DFT results

Experiment gives TiO2 (anatase, I41/amd) a smallest direct gap of 3.98 eV (experiment quoted from earlier work). Experiment gives TiO2 (phase not stated) a density of 4.2 g/cm³ (300 K).
Q: What does DFT-HSE06 give for TiO2 (P6222)?
A: The calculated Eg (direct) is 5.21 eV, the ρ is 2.27 g/cm3 and the energy above the convex hull of competing phases is 74 meV/atom.

Task: estimate the DFT-HSE06 result for Cs5AgCl4 (R-3m).
Answer: calculated Eg (direct) 2.33 eV

Q: What does DFT-HSE06 give for SrCdSe2 (R3m)?
A: The calculated Eg (direct) is 2.04 eV.

Q: What does r2SCAN+U give for Li3CrF6 (R-3)?
A: The calculated Eg (direct) is 4.24 eV.